Simulation summary

Q: What does HSE06 give for PuOSe [P4/nmm]?
A: The theoretical least direct gap is 0.59 eV.

Task: estimate the r2SCAN+rVV10 result for LaSn₃ (100) (Pm3̄m) grown on Cr₃C (001) (Pnma).
Answer: work of separation 3.33 J/m², shortest distance across 2.56 Å and contact potential 0.04 eV

Q: What does r2SCAN+rVV10 give for alpha-Cs2CdI4 [P21/m]?
A: The elastic constant (C44) is 4.8 GPa, the elastic constant (C55) is 6.2 GPa, the elastic constant (C66) is 1.6 GPa, the elastic constant (C15) is 4.5 GPa, the elastic constant (C25) is -0.6 GPa and the elastic constant (C35) is -2.9 GPa.

Q: What does r2SCAN+rVV10 give for KTaH2Cl8 [P-1]?
A: The electron mass within layers is 5.2 m_e, the electron density of states mass is 6.1 m_e, the effective density of conduction states at 300 K is 3.8e+20 per cm³, the distance to the next conduction band is 0.04 eV, the hole mass is 8.0 m_e and the hole mass within layers is 7.1 m_e.

Q: What does r2SCAN give for SrZn2GaSn [Imm2]?
A: The elastic Debye temperature is 280.4 K.

Task: estimate the r2SCAN with spin–orbit coupling result for Hf₃N₄ [C2/m] (remark: The undoped crystal's own electrons and holes change the coefficient by 10 μV/K or more up to 10¹⁸ per cm³ at 900 K, and the second set's often at heavier doping and lower temperature too. Those values hang on the gap, and on giving electrons and holes the same relaxation time. r2SCAN usually makes a gap too narrow. HSE06 gives these bands a gap of 1.88 eV).
Answer: undoped Seebeck coefficient (best conducting, 900 K) -413 μV/K, undoped Seebeck coefficient (second, 900 K) 152 μV/K and undoped Seebeck coefficient (third, 900 K) 260 μV/K

Task: estimate the r2SCAN+rVV10 with HSE06 band edges result for a Li atom occupying a Mg lattice site in CdMg₃Te₄ [P4̄3m].
Answer: zero phonon line (electron capture at charge 0) 2.18 eV, relaxation energy (electron capture at charge 0) 0.55 eV, mean phonon energy (electron capture at charge 0) 22 meV, lower bound on the Huang Rhys factor (electron capture at charge 0) 25.5, classical barrier to nonradiative capture (electron capture at charge 0) 1.21 eV and emission peak if radiative (electron capture at charge 0) 1.63 eV

Task: estimate the HSE06 result for CrNaP₂S₇ [C2].
Answer: theoretical band gap 3.0 eV

Task: estimate the r2SCAN result for AlGa₂Pt₂ [P3̄m1].
Answer: electrons per atom (filled shells, Pt 5d) 9.0, band centre from the Fermi level (filled shells, Pt 5d) -4.29 eV, electrons per atom (filled shells, Ga 4s) 1.0, band centre from the Fermi level (filled shells, Ga 4s) -7.50 eV, electrons per atom (filled shells, Ga 4p) 2.1 and band centre from the Fermi level (filled shells, Ga 4p) -4.35 eV

Q: What does r2SCAN give for Ir₂BaP₂ [I4/mmm]?
A: The colour CIELAB (L*) is 67, the colour CIELAB (a*) is 1, the colour CIELAB (b*) is 5 and the colour CIELAB (C*) is 5.

Q: What does r2SCAN+rVV10 give for RhPt₃Se₈ [R3̄m]?
A: The mean Bader basin volume (Pt) is 17.6 Å³, the mean Bader basin volume (Rh) is 15.3 Å³ and the mean Bader basin volume (Se) is 24.2 Å³.

Task: estimate the HSE06 result for ZrGeO₄ [I4₁md].
Answer: lowest optical phonon at the zone centre (negative if imaginary) 57.04 cm⁻¹

Q: What does r2SCAN give for SnZnSi₂O₆ [C2/c]?
A: The elastic constant (C44) is 44.2 GPa, the elastic constant (C55) is 61.6 GPa, the elastic constant (C66) is 46.4 GPa, the elastic constant (C15) is 26.4 GPa, the elastic constant (C25) is 6.8 GPa and the elastic constant (C35) is 24.8 GPa.

Q: What does r2SCAN+rVV10 give for NiCs₄As₂ [R3̄m]?
A: The hole mass (in the ab plane) is 4.2 m_e and the hole mass (along c) is 3.2 m_e.

Q: What does r2SCAN give for SnGa₃Ni₄Y₂ [P4̄m2]?
A: The field gradient Vzz (Y) is 3.17 ×10²¹ V/m², the field gradient's asymmetry (Y) is 0.23, the field gradient Vzz (Sn) is -9.81 ×10²¹ V/m² and the field gradient's asymmetry (Sn) is 0.00.

Q: What does r2SCAN give for Ga₆Mn₂Zr₃(011) [Pmmn] (remark: on the Mn side of (011), next to Mn)?
A: The barrier to splitting adsorbed NH3 in r2SCAN is 0.75 eV, the energy of NH3's fragments side by side in r2SCAN is -2.02 eV and the transition-state energy for splitting NH3 in r2SCAN is -0.269 eV.

Q: What does r2SCAN give for the (100) surface of EuRh2 [Fd-3m] (ending in half a plane of Eu over 2 Rh)?
A: The outer atoms move out from slab middle (Eu) is -0.08 Å.

Q: What does crystal optics for second-harmonic generation (r2SCAN's bands, shifted to HSE06's gap) give for Te2O5 [P21] (wavelength: 1064)?
A: The walk-off of the best phase-matched direction at 1064 nm is 5.2 degrees, the birefringence at 1064 nm is 0.257 and the shortest phase-matched harmonic is 404 nm.

Q: What does r2SCAN+rVV10 give for PbTiO₃ (100) (P4mm) grown on Cu₂O (110) (Pn3̄m)?
A: The shortest distance across is 1.87 Å.

Q: What does r2SCAN give for GaPtSi [P4/nmm]?
A: The states at Fermi level with spin-orbit coupling is 0.30 per eV per atom.

Task: estimate the HSE06 result for Ni diffusing interstitially in orthorhombic Si₂N₂O [Cmc2₁] (+1 charge state, unpaired electrons: 1).
Answer: migration barrier (along [0 0 1]) 0.15 eV

Q: What does r2SCAN+rVV10 give for YCl₃ [C2/m]?
A: The energy above hull is 29 meV/atom, the cohesive energy is 4.75 eV/atom and the density is 2.71 g/cm³.
As measured, it has a cohesive energy of 4.64 eV per atom (heats of formation) and a density of 2.61 g/cm³ (monoclinic, 298 K, X-ray density).

Task: estimate the HSE06 with spin–orbit coupling result for n-type carriers in Zn₂MgAs₂ [P3̄m1].
Answer: Seebeck coefficient at 300 K (doping 1e+18 per cm³) -439 μV/K, Seebeck coefficient at 300 K (doping 1e+19 per cm³) -246 μV/K, Seebeck coefficient at 300 K (doping 1e+20 per cm³) -88 μV/K and Seebeck coefficient at 300 K (doping 1e+21 per cm³) -29 μV/K

Task: estimate the HSE06 result for In₂ScS₄Br [C2/m].
Answer: lowest optical phonon at the zone centre (negative if imaginary) -117.3 cm⁻¹

Q: What does r2SCAN+rVV10 give for Rb2PaBr4Cl2 [C2/m]?
A: The nearest neighbours (Pa–Cl) is 2.61 Å, the nearest neighbours (Pa–Br) is 2.81 Å and the nearest neighbours (Rb–Cl) is 3.32 Å.

Q: What does r2SCAN give for Ru₂ZrSi [Fm3̄m] (-1% [001] uniaxial strain)?
A: The volume is 15 Å³/atom.

Q: What does r2SCAN give for AgPdLa [Pnma]?
A: The colour CIELAB (L*) is 73, the colour CIELAB (a*) is 0.00, the colour CIELAB (b*) is 4 and the colour CIELAB (C*) is 5.

Q: What does HSE06 give for NaMgVO4 [Cmcm]?
A: The theoretical least direct gap is 5.33 eV.

Q: What does r2SCAN give for IrNd₃O₇ [Pm]?
A: The volume is 14 Å³/atom.
In the lab, IrNd3O7 (Cmcm) shows a volume of 13.82 Å³/atom (diffraction).

Q: What does HSE06 give for V5Mo [P-3m1] (-1.2% biaxial strain in the (0001) plane)?
A: The lowest optical phonon at the zone centre (negative if imaginary) is 158.6 cm⁻¹.

Q: What does r2SCAN give for Zn₆AgNi₅ [Cmmm]?
A: The interband ε2 (0.5 eV) is 24, the interband ε2 (0.75 eV) is 22, the interband ε2 (1 eV) is 20, the interband ε2 (1.25 eV) is 19, the interband ε2 (1.5 eV) is 18 and the interband ε2 (2 eV) is 12.

Q: What does revTPSS give for Hf₂BiKO₆ [R3]?
A: The hole mass (harmonic mean over directions) is 3.500 m_e and the median energy of the optical transitions is 6.969 eV.